Calculated properties

1. titanium dioxide (TiO2) (C2/m): r2SCAN meta-GGA bulk modulus 188 GPa; vs experiment: TiO2 (rutile, P42/mnm): bulk modulus = 210 GPa (298 K)
2. YRhPd2B (P4/mmm): r2SCAN meta-GGA bulk modulus 167 GPa
3. AgGa3As2Te2 (P-4m2): DFT-LDA bulk modulus 62 GPa
4. MgPtCuGa (F-43m): r2SCAN meta-GGA bulk modulus 135 GPa
5. Sc4Po3Te (Pm-3m): optB88-vdW bulk modulus 57 GPa
6. KBiMgBr6 (P312): r2SCAN+rVV10 bulk modulus 18 GPa
7. LaAuZn2Sn (I4mm): SevenNet-l3i5 (machine-learned potential) bulk modulus 66 GPa
8. NbCuZnGa (Pmmm): r2SCAN meta-GGA bulk modulus 150 GPa
9. Cd2Mn3O8 (C2/m): r2SCAN+U bulk modulus 157 GPa
10. Ba2Ti6O13 (C2/m): r2SCAN+U+rVV10 bulk modulus 141 GPa
11. Sr21In8Pb7 (Fm-3m): r2SCAN meta-GGA bulk modulus 30 GPa
12. NiGeSbO6 (P-31c): r2SCAN+U bulk modulus 162 GPa
13. RbRhO2 (R-3m): GGA-PBEsol bulk modulus 128 GPa
14. MgCd2WN4 (I-42m): PET-MAD-S 1.6 (machine-learned potential) bulk modulus 120 GPa
15. TlDySe2 (R-3m): r2SCAN+rVV10 bulk modulus 47 GPa
16. Ga4Al3Sb7 (R3m): GGA-PBEsol bulk modulus 53 GPa
17. chalcopyrite copper gallium sulfide (I-42d): vdW-DF-cx, under hydrostatic pressure bulk modulus 85 GPa; vs experiment: bulk modulus = 96 GPa (chalcopyrite)
18. Ti3MnCo4 (R-3m): r2SCAN meta-GGA bulk modulus 164 GPa
19. TiTa4Ir5 (P4/mmm): r2SCAN meta-GGA bulk modulus 287 GPa
20. CaGd2O4 (Cmcm): r2SCAN meta-GGA bulk modulus 122 GPa
21. LaCu2GeP (P4/nmm): r2SCAN meta-GGA bulk modulus 109 GPa
22. BaSBr (Immm): r2SCAN meta-GGA bulk modulus 24 GPa
23. chalcopyrite CuInSe2 (I-42d): MS2 bulk modulus 60 GPa; vs experiment: bulk modulus = 72 GPa (X-ray diffraction in a diamond anvil cell)
24. NiAu2Sb6 (P-31m): r2SCAN+rVV10 bulk modulus 84 GPa